PBEsol, for the best-conducting or the mean polarisation predicts that rhombohedral CsAu₃ (R3̄m) (wavelength: 633, thickness: 10) has a photon energy for an interband contribution of 1 to the imaginary permittivity (light polarized along the best-conducting direction or polarization-averaged) of 1.33 eV.
r²SCAN gives D022 titanium trialuminide (I4/mmm) (+0.8% uniaxial strain along [001]) (remark: without LO-TO splitting) a maximum zone-center phonon frequency (no LO-TO splitting) of 362 cm-1.
VASP (PBEsol) gives GaSe co-doped with 10^17.3 cm⁻³ Cd and 10^19.5 cm⁻³ Te and grown at 900 °C with an anion share of 0.85 a log10 of the free hole concentration p in cm⁻³ of 16.21, a log10 of the compensating charge density in cm⁻³ of 17.26, a solid solubility as log10(atoms/cm³) of 18.68 and a supersaturation of the dopant of -0.359 eV.
r²SCAN+rVV10 predicts that Cs3As7 (P21) has a density of 4.15 g/cc, a decomposition energy (negative if stable) of 9 meV atom⁻¹ and a cohesion energy of 2.86 eV per atom.
GGA-PBEsol gives monoclinic Cs₂Zn₂Te₅ (C2/m) a magnetic moment per atom of 0.00 μ_B/atom.
Our DFT code (PBEsol) predicts that HfO2: polar orthorhombic HfO2 with 1 C and 1 La added, and 1 Hf and 2 O removed, in charge state +1, structure 60c194 has an energy referenced to the starting point of 0.47 eV.
r²SCAN predicts that antiperovskite Ba₃SnO (Pm3̄m) has a cell volume per atom of 32.7 A^3/atom. Measurements on it find a volume of 32.34 Å³/atom (diffraction).
PET-MAD-S 1.6 (machine-learned potential) gives rhombohedral TaWMoC₂ (R3m) a formation energy of -0.20 eV per atom.
HSE gives cubic Cs₂CdSnF₆ (Fm3̄m) a calculated E_g^dir of 4.67 eV.
PET-OMAD-S (machine-learned potential) gives trigonal K₂PdC₂ (P3̄m1) a stiffness matrix element C44 of 5.32 GPa and a Poisson's ratio from the Hill-averaged bulk and shear moduli of 0.312.
r²SCAN predicts that monoclinic Mo₂Al₃B₁₀ (C2/m) has a density of 4.95 g/cc, a decomposition energy (negative if stable) of 24 meV atom⁻¹, a cohesion energy of 5.79 eV per atom and a DOS at the Fermi level of 0.21 per eV per atom.
r²SCAN predicts that NaCaTi2VSiO10 (C2) has a rigidity modulus of 56 GPa and a tensile modulus of 141 GPa.